{"compound": "Li4Mn2(CO3)3(O2)3", "space_group": "R3c", "method": "r2SCAN+U", "calculated least direct gap [eV]": 1.44}
{"compound": "P-4m2 CdZnTe2(112) [zincblende (110)] on F-43m InAs(110), fit 2", "method": "r2SCAN+rVV10 with HSE06 band edges", "remark": "not checked against measurements", "valence offset (film less substrate) [eV]": -0.13, "conduction offset (film less substrate) [eV]": 1.11}
{"compound": "indium antimony telluride", "space_group": "Immm", "method": "r2SCAN+rVV10", "shear modulus [GPa]": 26.5, "Young's modulus [GPa]": 68.3, "Poisson ratio": 0.29, "density [g/cm³]": 6.92, "hydrostatic bulk modulus [GPa]": 53.5, "universal anisotropy index": 0.40}
{"compound": "C8H14O6", "space_group": "P21", "method": "r2SCAN+rVV10", "distance to the next valence band [eV]": 0.03}
{"compound": "K2LiInF6", "space_group": "Fm-3m", "method": "r2SCAN shifted to the HSE06 gap", "onset of direct absorption at 10 per μm [eV]": 8.43, "direct absorption at 589 nm [per μm]": 0.00, "efficiency of an ideal solar cell 0.5 μm thick by direct absorption [%]": 0.0}
{"compound": "amorphous Si₀.₅₈Zn₀.₂₇La₀.₁₅O₁.₆₅", "method": "r2SCAN+rVV10", "remark": "a learned potential made the glass; this method failed its lab check; its conductivities tend to be low", "Allen-Feldman thermal conductivity at 300 K [W/(m K)]": 0.637, "thermal diffusivity at 300 K [mm²/s]": 0.310}
{"compound": "Cu₇Si", "space_group": "Fm3̄m", "method": "DFT-r2SCAN", "reflectance (450 nm) [%]": 58, "reflectance (550 nm) [%]": 62, "reflectance (633 nm) [%]": 69, "reflectance (650 nm) [%]": 71}
{"compound": "Ga3O3(PO4)", "space_group": "R3m", "system": "Sn on Ga's site, in the growth that favours it most", "method": "r2SCAN with HSE06 band edges", "formation energy with Fermi level at valence band top (charge +1) [eV]": -2.69, "formation energy with Fermi level at valence band top (charge -1) [eV]": 7.00}
{"compound": "NiCuPb2", "space_group": "P-3m1", "method": "DFT-HSE06", "elastic Debye temperature [K]": 198.1}
{"compound": "strontium carbonate", "space_group": "C2/m", "method": "SevenNet-0 (machine-learned potential)", "volume [Å³ per atom]": 14.0, "lab value": "SrCO3 (Pnma): volume = 12.84 Å³/atom (diffraction)"}
{"compound": "Au₃NbS₃Se", "space_group": "R3m", "system": "with the lattice vectors of Ag₃NbS₃Se", "method": "mTASK", "hole mass (harmonic mean over directions) [m_e]": 0.573}
{"compound": "CaB₄S₇", "space_group": "Pmn2₁", "system": "boron-site beryllium (Be(B)), Wyckoff site 4b, x = 0.25, y = 0.17, z = 0.39", "method": "r2SCAN with HSE06 band edges", "remark": "further charges may be stable", "emission width at 300 K (electron capture at charge 0) [eV]": 0.46}